The first ionization energy of thulium (Tm) is 6.18 eV. The first ionization energy of ytterbium (Yb) is 6.25 eV. The first ionization energy of the lutetium (Lu) atom is 5.43 eV. Tables give the first ionization energy of hafnium (Hf) as 6.83 eV. Tantalum (Ta)'s first ionization energy is 7.55 eV. For tungsten (W), the first ionization energy is 7.86 eV.